Calculations on α-MoTe$_2$ with r²SCAN+rVV10 shifted to the HSE06 gap yield a long-wavelength index of refraction of 3.88, a clamped-ion dielectric permittivity ε(∞) of 15.0, an index of refraction at 589 nm of 4.94, a long-wavelength refractive-index anisotropy of 0.780, a birefringence at 589 nm of 1.218 and a photon energy at which the direct absorption coefficient reaches 1 μm⁻¹ of 1.40 eV. In experiments on MoTe2 (P63/mmc), the refractive index is 3.3 (2H, at 1550 nm, along c, spectroscopic ellipsometry), the electronic permittivity is 20.3 (2H, in the basal plane, infrared reflectivity) and the size of the birefringence is 1.54 (roughly, negative, for light of 1,550 nm, by spectroscopic ellipsometry, on exfoliated multilayer flakes).

Calculations on SrLa$_5$Ag$_6$ in Cmmm, no. 65 with r2SCAN meta-GGA (remark: metallic, and in good metals electrons carry most of the heat) yield a bulk-to-shear modulus ratio of 2.72, a speed of sound (longitudinal) of 3.27 km/s, a transverse speed of sound of 1.62 km/s, a v$_m$ of 1.82 km/s, a Debye temperature of 179 K and a minimum phonon thermal conductivity of 0.39 W/m·K.

Calculations on the (10-11) surface of BiInTe2 in R3m (ending in half a plane of Bi over Te) with r²SCAN+rVV10 yield a workfunction of 4.2 eV.

With r2SCAN meta-GGA, we obtain for MgSn$_5$ in P$\bar{6}$2m, no. 189 an average volume per atom of 26 Å³/atom.

With r²SCAN+rVV10, we obtain for C24H30CdN4O10S2 in C2 an average electron effective mass of 4.80 m0.

With r²SCAN+rVV10, we obtain for Na$_3$PuSb$_2$Te$_6$ in C2/m, no. 12 a NN Sb–Te separation of 3.07 angstrom, a NN Pu–Te separation of 3.14 angstrom and a NN Na–Te separation of 3.17 angstrom.

Calculations on Al$_2$BP$_2$As in I$\bar{4}$m2, no. 119 (+1% uniaxial strain along [100]) with HSE06 hybrid DFT yield a computed E$_g$^dir of 1.563 eV.

Calculations on Cr3Ni6Rh2 in P-1 with r2SCAN meta-GGA yield a mean atoms-in-molecules (AIM) basin volume for Cr of 10.1 Å3, a mean atoms-in-molecules (AIM) basin volume for Ni of 11.6 Å3 and a mean atoms-in-molecules (AIM) basin volume for Rh of 14.8 Å3.